{"compound": "Y₂Pt₃Si₂", "space_group": "Pbam", "method": "PET-MAD, by thermodynamic integration", "melting temperature from a universal interatomic potential [K]": 1431, "ΔH_fus (uMLIP) [kJ/mol]": 131.6, "volume change on melting (universal potential) [%]": 8.5}
{"compound": "rock-salt AgBr", "space_group": "Fm-3m", "method": "DFT-PBEsol", "α_V/3 (300 K) [10⁻⁶/K]": 28.20, "macroscopic Grüneisen parameter at 300 K": 2.491, "heat capacity C_p at 300 K [J/(mol K)]": 52.32, "entropy at 298.15 K [J/(mol K)]": 103.54, "experiment": "linear thermal expansion coefficient 35 10⁻⁶/K (cubic, 350 K), Grüneisen parameter 2.28 (derived from expansion, compressibility and heat capacity), heat capacity 52.38 J/(mol K) (298 K), standard entropy 107.1 J/(mol K) (bromargyrite, 298 K)"}
{"compound": "Li2CoO3", "space_group": "C2/m", "method": "harmonic phonons (r2SCAN+U, with PBEsol+U's Born charges)", "high-to-low edge ratio of the lowest vibrational band gap in r2SCAN with a Hubbard U correction (1 if no gap exists)": 1, "phonon zero-point energy E_ZP from r2SCAN with a Hubbard U correction [meV per atom]": 78.3, "vibrational entropy at 298 K (r2SCAN+U) [J/(mol K)]": 79.2, "phonon heat capacity at 298 K in the harmonic approximation (r2SCAN+U) [J/(mol K)]": 106.2}
{"compound": "K₂PtC₂", "space_group": "P-3m1", "method": "DFT-PBEsol", "frequency of the lowest Γ-point optical mode (negative values denote imaginary frequencies) [cm-1]": 54.40, "α_V/3 (300 K) [10⁻⁶/K]": 20.73, "in-plane (⊥ c) coefficient of linear thermal expansion at 300 K [10⁻⁶/K]": 34.71, "CTE ∥ c at 300 K [10⁻⁶/K]": -7.239, "macroscopic Grüneisen parameter at 300 K": 1.208, "heat capacity C_p at 300 K [J/(mol K)]": 105.25}
{"compound": "Ca3CoScO6", "space_group": "R-3c", "system": "element: Ca", "method": "a learned potential, harmonic, on a structure that the potential relaxed and DFT didn't", "MLIP ratio of the top to the bottom of the first phonon gap (1 if gapless)": 1, "E_ZP (ML potential) [meV per atom]": 67.2, "vibrational entropy at 298 K by a learned potential [J/(mol K)]": 186, "Ca phonon band center (MLIP) [cm-1]": 233, "one-dimensional root-mean-square displacement of calcium at 298 K (MLIP) [Å]": 0.069}
{"compound": "SrTaN₂", "space_group": "R-3m", "method": "a learned potential, quasi-harmonic to first order, at constant pressure, on a structure that the potential relaxed and DFT didn't", "C_p at 300 K (MLIP) [J/(mol K)]": 82.8}
{"compound": "WNiB₂", "space_group": "Pnma", "system": "element: Ni", "method": "PBEsol, harmonic", "ω_upper/ω_lower for the first phonon band gap (PBEsol, 1 if none)": 1.13, "phonon zero-point energy (ZPE) with the PBEsol functional [meV per atom]": 74.3, "vibrational entropy at 298 K (PBEsol) [J/(mol K)]": 72.0, "average Ni vibrational frequency (PBEsol) [cm-1]": 257, "mean force constant of Ni (PBEsol) [N/m]": 261, "Ni RMS thermal displacement per Cartesian direction at 0 K from PBEsol [Å]": 0.0355}
{"compound": "HfAuAl", "space_group": "Pnma", "system": "element: Au", "method": "r2SCAN, harmonic", "edge wavenumber ratio ν_high/ν_low for the first gap in the r2SCAN lattice vibration spectrum (1 in the absence of a gap)": 1.56, "DFT-r2SCAN zero point energy [meV per atom]": 29.8, "lattice vibrational entropy (r2SCAN, T = 298 K) [J/(mol K)]": 111.3, "gold phonon band centre ω_av (r2SCAN) [cm-1]": 98, "mean force constant of Au (r2SCAN) [N/m]": 139, "r2SCAN rms vibrational amplitude of Au per Cartesian direction at 0 K [Å]": 0.0319}
{"compound": "Sc₃TiRu₄", "space_group": "Im-3m", "method": "DFT-PBEsol", "α_V/3 (300 K) [10⁻⁶/K]": 8.563, "macroscopic Grüneisen parameter at 300 K": 1.766, "heat capacity C_p at 300 K [J/(mol K)]": 191.68, "entropy at 298.15 K [J/(mol K)]": 241.04}
{"compound": "inverse perovskite Sr₃NSb", "method": "PET-OMAD-S (machine-learned potential)", "α_V/3 (300 K) [10⁻⁶/K]": 8.220, "macroscopic Grüneisen parameter at 300 K": 0.827, "heat capacity C_p at 300 K [J/(mol K)]": 118.05, "entropy at 298.15 K [J/(mol K)]": 196.45}
{"compound": "omega-phase Ti", "method": "PET-OMAD-S (machine-learned potential)", "frequency of the lowest Γ-point optical mode (negative values denote imaginary frequencies) [cm-1]": 112.7, "α_V/3 (300 K) [10⁻⁶/K]": 14.11, "in-plane (⊥ c) coefficient of linear thermal expansion at 300 K [10⁻⁶/K]": 7.165, "CTE ∥ c at 300 K [10⁻⁶/K]": 28.00, "macroscopic Grüneisen parameter at 300 K": 1.833, "heat capacity C_p at 300 K [J/(mol K)]": 23.83, "experiment": "linear thermal expansion coefficient 8.36 10⁻⁶/K (polycrystal, 300 K, X-ray diffraction), linear thermal expansion coefficient 8.44 10⁻⁶/K (polycrystal, in the basal plane, 300 K, X-ray diffraction), linear thermal expansion coefficient 8.25 10⁻⁶/K (polycrystal, along c, 300 K, X-ray diffraction); Ti (P63/mmc): Grüneisen parameter 1.18; Ti (α, P63/mmc): heat capacity 6 cal/(mol K) (298.16 K)"}
{"compound": "CaPd₅", "space_group": "P6/mmm", "method": "DFT-PBEsol", "frequency of the lowest Γ-point optical mode (negative values denote imaginary frequencies) [cm-1]": 53.13, "α_V/3 (300 K) [10⁻⁶/K]": 10.02, "macroscopic Grüneisen parameter at 300 K": 1.767, "heat capacity C_p at 300 K [J/(mol K)]": 148.92, "entropy at 298.15 K [J/(mol K)]": 230.40}
{"compound": "LiZn₁₂", "space_group": "I4/mmm", "method": "a learned potential, quasi-harmonic to first order, at constant pressure, on a structure that the potential relaxed and DFT didn't", "C_p at 300 K (MLIP) [J/(mol K)]": 329}
{"compound": "AuAg₂In", "space_group": "P-3m1", "method": "PET-OMAD-S (machine-learned potential)", "entropy at 298.15 K [J/(mol K)]": 180.36}
{"compound": "Ba2Mg4Sb3As", "space_group": "Cm", "method": "PET-OMAD-S (machine-learned potential)", "α_V/3 (300 K) [10⁻⁶/K]": 14.09, "macroscopic Grüneisen parameter at 300 K": 1.258, "heat capacity C_p at 300 K [J/(mol K)]": 242.0, "entropy at 298.15 K [J/(mol K)]": 386.7}
{"compound": "tetragonal RbCrF₃ perovskite", "system": "element: Cr", "method": "PET-OMat, harmonic (on a structure that the potential relaxed and DFT didn't)", "MLIP ratio of the top to the bottom of the first phonon gap (1 if gapless)": 1, "E_ZP (ML potential) [meV per atom]": 36.0, "vibrational entropy at 298 K by a learned potential [J/(mol K)]": 167.0, "lattice specific heat C_v at 298 K (harmonic phonons, ML potential) [J/(mol K)]": 113.5, "Cr phonon band center (MLIP) [cm-1]": 228, "one-dimensional root-mean-square displacement of chromium at 298 K (MLIP) [Å]": 0.095}
{"compound": "skutterudite RhP₃", "method": "PBEsol, quasi-harmonic to first order, at constant pressure, with the electrons' part, if any", "C_p at 300 K (PBEsol) [J/(mol K)]": 82.8}
{"compound": "Ca2GaAlSi2", "space_group": "Imm2", "method": "PBEsol, harmonic, at constant volume", "constant-volume heat capacity at 298 K (PBEsol, harmonic approximation) [J/(mol K)]": 136.2}
{"compound": "4H-ZnS", "space_group": "P6₃mc", "method": "DFT-PBEsol", "entropy at 298.15 K [J/(mol K)]": 58.88, "experiment": "ZnS (phase not stated): standard entropy 57.7 J/(mol K) (298 K)"}
{"compound": "NaI", "space_group": "Fm-3m", "system": "at 1 GPa", "method": "DFT-PBEsol", "α_V/3 (300 K) [10⁻⁶/K]": 31.77, "macroscopic Grüneisen parameter at 300 K": 1.624, "heat capacity C_p at 300 K [J/(mol K)]": 50.98, "entropy at 298.15 K [J/(mol K)]": 93.12, "experiment": "NaI (Fm-3m) at ambient pressure: Grüneisen parameter 1.59 (298.15 K, thermodynamic), heat capacity 52.1 J/(mol K) (298.15 K, evaluated compilation), standard entropy 98.53 J/(mol K) (298 K); NaI (NaCl type, Fm-3m) at ambient pressure: linear thermal expansion coefficient 48 10⁻⁶/K"}
{"compound": "inverse perovskite LiBaF₃", "method": "r2SCAN, quasi-harmonic to first order, at constant pressure, with the electrons' part, if any", "C_p(300 K) from r2SCAN [J/(mol K)]": 115.5}
{"compound": "GaSi2P", "space_group": "R3m", "method": "a learned potential, harmonic, on a structure that the potential relaxed and DFT didn't", "MLIP ratio of the top to the bottom of the first phonon gap (1 if gapless)": 1.03, "E_ZP (ML potential) [meV per atom]": 55.6, "vibrational entropy at 298 K by a learned potential [J/(mol K)]": 87.6}
{"compound": "ZnCu", "space_group": "R-3m", "method": "DFT-PBEsol", "α_V/3 (300 K) [10⁻⁶/K]": 19.00, "macroscopic Grüneisen parameter at 300 K": 2.414, "heat capacity C_p at 300 K [J/(mol K)]": 49.88, "entropy at 298.15 K [J/(mol K)]": 73.96, "experiment": "ZnCu (Pm-3m): heat capacity 49.2 J/(mol K) (298 K)"}
{"compound": "NiCoO₂", "space_group": "R-3m", "method": "harmonic phonons (r2SCAN+U, with PBE+U's Born charges)", "high-to-low edge ratio of the lowest vibrational band gap in r2SCAN with a Hubbard U correction (1 if no gap exists)": 1, "phonon zero-point energy E_ZP from r2SCAN with a Hubbard U correction [meV per atom]": 57.9, "vibrational entropy at 298 K (r2SCAN+U) [J/(mol K)]": 78.0, "phonon heat capacity at 298 K in the harmonic approximation (r2SCAN+U) [J/(mol K)]": 81.6}
{"compound": "wurtzite CuI", "space_group": "P63mc", "method": "PET-OMAD-S (machine-learned potential)", "entropy at 298.15 K [J/(mol K)]": 89.54, "experiment": "CuI (F-43m): standard entropy 96.7 J/(mol K) (298 K)"}
{"compound": "CaCd₂Sb₂", "space_group": "P-3m1", "method": "DFT-PBEsol", "frequency of the lowest Γ-point optical mode (negative values denote imaginary frequencies) [cm-1]": 43.75, "α_V/3 (300 K) [10⁻⁶/K]": 15.78, "in-plane (⊥ c) coefficient of linear thermal expansion at 300 K [10⁻⁶/K]": 13.05, "CTE ∥ c at 300 K [10⁻⁶/K]": 21.24, "macroscopic Grüneisen parameter at 300 K": 1.464, "heat capacity C_p at 300 K [J/(mol K)]": 124.20}
{"compound": "zinc-blende GaSb", "space_group": "F-43m", "method": "DFT-PBEsol", "α_V/3 (300 K) [10⁻⁶/K]": 6.457, "macroscopic Grüneisen parameter at 300 K": 0.728, "heat capacity C_p at 300 K [J/(mol K)]": 47.80, "entropy at 298.15 K [J/(mol K)]": 77.32, "experiment": "linear thermal expansion coefficient 6.2 10⁻⁶/K, Grüneisen parameter 0.75 (high-temperature value, thermal expansion), heat capacity 48.5 J/(mol K) (298.15 K), standard entropy 77.36 J/(mol K) (298 K)"}
{"compound": "pyrite-type RuSe₂", "method": "DFT-PBEsol", "frequency of the lowest Γ-point optical mode (negative values denote imaginary frequencies) [cm-1]": 134.9, "α_V/3 (300 K) [10⁻⁶/K]": 6.938, "macroscopic Grüneisen parameter at 300 K": 1.533, "heat capacity C_p at 300 K [J/(mol K)]": 69.12, "entropy at 298.15 K [J/(mol K)]": 80.37, "experiment": "linear thermal expansion coefficient 8.87 10⁻⁶/K (powder, 298 K, X-ray diffraction), heat capacity 69.87 J/(mol K) (298.15 K, adiabatic calorimetry), standard entropy 80.61 J/(mol K) (powder, 298.15 K, adiabatic calorimetry)"}
{"compound": "Lu₄NiGa₁₂", "space_group": "Im-3m", "method": "PBEsol, quasi-harmonic to first order, at constant pressure, with the electrons' part, if any", "C_p at 300 K (PBEsol) [J/(mol K)]": 422}
{"compound": "BiAlB₂O₆", "space_group": "C2", "method": "a learned potential, harmonic, on a structure that the potential relaxed and DFT didn't", "MLIP ratio of the top to the bottom of the first phonon gap (1 if gapless)": 1.24, "E_ZP (ML potential) [meV per atom]": 102.0, "vibrational entropy at 298 K by a learned potential [J/(mol K)]": 173}
{"compound": "Mg₂Co₅SiB₂", "space_group": "P4/mbm", "method": "PBEsol, harmonic, at constant volume", "constant-volume heat capacity at 298 K (PBEsol, harmonic approximation) [J/(mol K)]": 202}
{"compound": "rock-salt YSe", "space_group": "Fm-3m", "method": "DFT-PBEsol", "α_V/3 (300 K) [10⁻⁶/K]": 12.44, "macroscopic Grüneisen parameter at 300 K": 1.874, "heat capacity C_p at 300 K [J/(mol K)]": 49.46, "entropy at 298.15 K [J/(mol K)]": 75.44}